Calculated properties

Compound	Space group	Case	Functional	Volume [Å³/atom]	expt.
Ca3SSe2	P-3m1, trigonal	under 2 GPa pressure	PET-OMat-S+D3(BJ) (machine-learned potential)	23.5	-
Ag2ZnSnS4	I-42m	+1% biaxial strain in the (001) plane	optB86b-vdW	23.0	-
ordered Mg0.25Cd0.75Se0.75Te0.25	P3m1, trigonal	-	PBEsol	29.2	-
PbHfO3	R3m	-1.5% biaxial strain in the (0001) plane	r2SCAN	14.0	unstrained PbHfO3 (Pbam): volume = 14.12 Å³/atom (diffraction)
Pb4S2SeTe	I-4m2	at 1.5 GPa	r2SCAN	28.8	-
RhPd3Pt3	R-3, rhombohedral	-	r2SCAN	15.0	-
Rb2AuCuSe2	C2/m	-	PBEsol+D3(BJ)	30.9	-
LiCoSe2	R-3m, rhombohedral	-	OFR2	16.4	-
Sr3Au8	Immm, orthorhombic	-	r2SCAN	24.2	-
V3Mo2Cr4	P-3m1, trigonal	under 20 GPa pressure	MACE-MPA-0 (machine-learned potential)	12.3	-
CoCu4	P42/m, tetragonal	-	MACE-MPA-0 (machine-learned potential)	11.8	-
MgTaAu2	Pmmm, orthorhombic	-	PET-MAD-S 1.6 (machine-learned potential)	17.2	-